First-principles data

At the PET-OMat-S+D3(BJ) (machine-learned potential) level, a 2D form of 1T-hafnium disulfide (number of layers: 2) shows a cleaving energy of 0.43 J/m². At the r2SCAN+rVV10 level, BaSnTeS (space group P4mm) shows a calculated minimum direct energy gap of 0.71 eV. According to r2SCAN+U, NaMnF4 (space group C2/c) has a crystal density of 3.48 g/cm^3 and a signed distance to the hull of all other phases (positive above) of 25 meV/atom. At the DFT-r2SCAN level, ordered Rb$_{0.5}$Na$_{0.5}$NbO$_3$ (space group R3m) shows a crystal density of 4.96 g/cm^3, a signed distance to the hull of all other phases (positive above) of 37 meV/atom and an E$_{coh}$ per atom of 5.87 eV per atom. According to DFT-PBE, Cs1 Fe1 O4 Si1 (space group P6$_3$) has a max. atomic moment of 3.57 Bohr magnetons, a magnetisation μ$_{0M}$ of 0.00 T and an E(lowest non-FM order) − E(FM) of -33.3 meV per magnetic atom. According to r2SCAN+U, NaVCl$_3$ (sodium vanadium chloride) (space group P312) has a crystal density of 2.66 g/cm^3. According to DFT-PBE, η2-CuAl (space group C2/m) has a crystal density of 5.33 g/cm^3, a signed distance to the hull of all other phases (positive above) of -11 meV/atom, an E$_{coh}$ per atom of 3.70 eV per atom and a Fermi-level density of states of 0.21 per eV per atom. Measurements on CuAl (C2/m) find a density of 5.31 g/cm³ (η). At the PBE+D3 level, Li$_2$O (lithium oxide) (space group Fm-3m) (under biaxial strain of -1% in the (001) plane) shows a V/N of 7.8 Å^3/atom. Experiment gives unstrained Li2O (Fm-3m) a volume of 8.18 Å³/atom (diffraction).